| formula | space group | system | functional | remark | result | lab value |
|---|---|---|---|---|---|---|
| Cl8K2Mn3 | C2/m | - | r²SCAN+U+rVV10 | - | Cl a-axis RMS displacement at 298 K 0.153 Å; square root of the b-axis mean-square displacement of Cl at 298 K 0.150 Å; Cl c-axis RMS displacement at 298 K 0.150 Å | - |
| α-Al2O3 | R-3c | C on Al's site next to Y on Al's site | r²SCAN | C_Al–Y_Al(-3) can rearrange into a lower defect; C_Al–Y_Al(-3) is lower with its parts further apart; C_Al–Y_Al(-3) has rearranged away from the named sites; the host may rearrange around C_Al(-3) | association energy (C_Al[3−] + Y_Al[0] ⇌ (C_Al-Y_Al)[3−], positive = bound) 0.48 eV | - |
| C17H16O4S | Cc | - | r²SCAN+rVV10 | - | me* (DOS) 12 m_e; CB effective density of states at 300 K 1.1e+21 cm^-3; spacing of the two lowest CBs 0.00 eV; density of states effective mass of holes 22 m_e; effective density of states for holes at T = 300 K 2.6e+21 cm^-3; E(VB) − E(VB−1) 0.00 eV | - |
| KBiSe2 | R-3m | - | BLYP | - | calculated energy gap 1.1 eV | optical gap 1.09 eV (at room temperature, by diffuse reflectance, on a powder) |
| AgIrLa2 | P2_1/m | - | r²SCAN | - | reflectivity at 450 nm 51 %; reflectivity at 550 nm 49 %; reflectivity at 633 nm 48 %; reflectivity at 650 nm 47 % | - |
| Cu5Ga2Pt | Pbam | - | r²SCAN | - | orbital-resolved DOS at EF for Pt 5d (eV⁻¹ per Pt atom) 0.31; orbital-resolved DOS at EF for Cu 3d (eV⁻¹ per Cu atom) 0.11; orbital-resolved DOS at EF for Ga 4s (eV⁻¹ per Ga atom) 0.064; orbital-resolved DOS at EF for Ga 4p (eV⁻¹ per Ga atom) 0.48 | - |
| CuFrPuTe3 | Cmcm | - | r²SCAN+rVV10 | - | distance to the convex hull 0.0 meV/atom; density ρ 7.12 g/cm3; formation energy per atom including spin-orbit coupling -1.011 eV per atom | - |
| zinc cyanamide | I-42d | - | r²SCAN | - | piezoelectric stress coefficient e33 maximized over crystal orientation 0.24 C/m2; max. longitudinal piezo coefficient d 4.7 pC/N; maximum shear piezoelectric coefficient d 12.5 pC/N; absolute value of the hydrostatic piezoelectric charge coefficient 0.0 pC/N; highest longitudinal piezoelectric coefficient g 77.6 mV m/N; maximum k_t² 0.7 % | - |
| Fe4GaO12Y3 | I-42d | - | r²SCAN+U | - | atomic volume 12 Å³ per atom | - |
| C3H4LiN7O | P-1 | mobile electrons | HSE06 + spin-orbit coupling | - | thermoelectric power (TEP) at 600 K with doping of 1e+18 per cubic centimetre -650 μV/K; thermoelectric power (TEP) at 600 K with doping of 1e+19 per cubic centimetre -452 μV/K; thermoelectric power (TEP) at 600 K with doping of 1e+20 per cubic centimetre -256 μV/K; thermoelectric power (TEP) at 600 K with doping of 1e+21 per cubic centimetre -73 μV/K | - |
| IrMoO6Ru | P3m1 | - | PBEsol+DMFT | - | long-time d-shell moment in the paramagnet (maximum over sites) 1.807 μ_B; largest instantaneous d-electron local moment 2.155 μ_B | - |
| Mg8Au3Bi2 | Cmmm | (010) surface, 14.6 Å film | r²SCAN | - | avg. NN distance rNN 2.772 Å; vertical distance between the film's topmost and bottommost nuclei 14.23 Å; minimum nearest-neighbour distance 2.664 Å | - |
| alpha-quartz germanium dioxide | - | complex formed by a P dopant on a Ge site and a Si dopant on a Ge site | r²SCAN | - | association energy (P_Ge[+] + Si_Ge[0] ⇌ (P_Ge-Si_Ge)[+], positive = bound) -0.04 eV | - |
| Fe8Mn | I4/mmm | - | r²SCAN | - | shear modulus of elasticity 59 GPa | - |
| Se5Te | C2 | - | r²SCAN+rVV10 | without LO-TO splitting | highest Γ-point phonon frequency 230 1/cm | - |
| In2LaPdPt | P4/nmm | - | r²SCAN | - | average volume of lanthanum atoms by Bader partitioning 23.6 Å³; average volume of palladium atoms by Bader partitioning 22.8 Å³; average volume of platinum atoms by Bader partitioning 28.2 Å³; average volume of indium atoms by Bader partitioning 19.8 Å³ | - |
| Ti2Mn3Ge | P63/mmc | - | r²SCAN | - | shear modulus of elasticity 92 GPa; Young's modulus (Y) 209 GPa | - |
| silver monofluorophosphate | C2/c | F vacancy | r²SCAN with HSE06 band edges | - | zero-phonon transition energy for hole capture by the q = 0 defect 1.55 eV; Franck–Condon shift for hole capture at charge 0 0.68 eV; average phonon energy ⟨ħω⟩ for hole trapping at a defect of charge 0 35 meV; classical barrier height Eb for nonradiative h⁺ capture at q = 0 0.28 eV; PL band maximum ħω_max for radiative capture of a VBM hole in charge state 0 0.87 eV; PL FWHM (300 K, hole capture, initial charge 0) 0.47 eV | - |
| NiNpO6Pd | P-31c | - | r²SCAN+U | - | formation energy per atom -1.8 eV per atom | - |
| CaLaCoNbO6 | Pc | - | r²SCAN+U | - | Pugh's ratio B/G 2.35; longitudinal elastic wave velocity (vl) 6.60 km/s; shear sound velocity 3.44 km/s; Debye velocity 3.85 km/s; Debye characteristic temperature 495 K; minimum phonon thermal conductivity 1.4 W m⁻¹ K⁻¹ | - |
| Rb3La2PuO6 | C2/m | - | r²SCAN | - | magnitude of the spin contribution to the plutonium magnetic moment in the presence of SOC 4.22 μ_B | - |
| MnSe6Ti3 | R-3 | - | r²SCAN | - | intraband plasma frequency 1.87 eV; square root of the mean-square Fermi velocity 2.51 ×10⁵ m/s; ρλ 37.2 ×10⁻¹⁶ Ω m²; lowest plasma frequency ωp 0.76 eV; maximum plasma frequency 2.23 eV; resistivity × MFP along the best axis 26.8 ×10⁻¹⁶ Ω m² | - |
| SiB4As3 | P-43m | - | Meep, on r²SCAN | - | dense-line contrast of the mask 92.4 %; mask's best-focus shift between two pitches 5.9 nm | - |
| Ba2CeFeO6 | Fm-3m | - | HSE | - | calculated energy gap 0.0 eV | - |
| NbRhIr4 | Cmmm | - | r²SCAN | - | unscreened Drude plasma energy 5.60 eV; lowest of the three principal unscreened plasma energies 4.35 eV; energy of the lowest-lying plasmon 13.39 eV; Q_LSP (−ε′/ε″) at 633 nm 0.13; solar absorptance αs (opaque) 30 %; luminous transmittance of a 10 nm thick film 10 % | - |
| Cl3Cs2I3Zr | Fmm2 | Te dopant on a Cl site (site 2 of 2), 8.33% Te doping | SCAN | - | total spin magnetic moment of the cell 1 μ_B; maximum spin magnetic moment on a single atom 0.426 μ_B | - |
| Cu2HgS3SeSi | Cm | - | r²SCAN | signs depend on the cell's orientation | piezoelectric coefficient d11 -0.1 pC/N; piezoelectric coefficient d12 0.0 pC/N; piezoelectric coefficient d13 -0.2 pC/N; piezoelectric coefficient d15 13.2 pC/N; piezoelectric coefficient d24 -16.4 pC/N; piezoelectric coefficient d26 -0.3 pC/N | - |
| SSb2Se2 | Cc | - | HSE | - | calculated energy gap 1.2 eV | SSb2Se2 (alloy, Pnma): band gap 1.25 eV (nanostructure, optical absorption) |
| Sr2Pt2Zn15 | R-3m | - | r²SCAN | - | 5d-projected electron count per Pt site in the occupied bands 9.4; mean energy of the filled platinum 5d states measured from the Fermi level -3.19 eV; 3d-projected electron count per Zn site in the occupied bands 10; mean energy of the filled zinc 3d states measured from the Fermi level -7.65 eV | - |
| BaAuBi | P63/mmc | - | GGA-PBEsol | - | formation energy per atom -0.8 eV per atom | - |
| Ag3InSr2 | Cm | - | r²SCAN | - | reflectivity at 450 nm 59 %; reflectivity at 550 nm 66 %; reflectivity at 633 nm 62 %; reflectivity at 650 nm 62 % | - |
| PaN(111) [Fm-3m]/TaS2(0001) [P6_3/mmc] | - | - | r²SCAN+rVV10 | - | interface separation energy 4.08 J m-2; shortest distance across the interface 2.88 Å; contact potential difference -2.50 eV | - |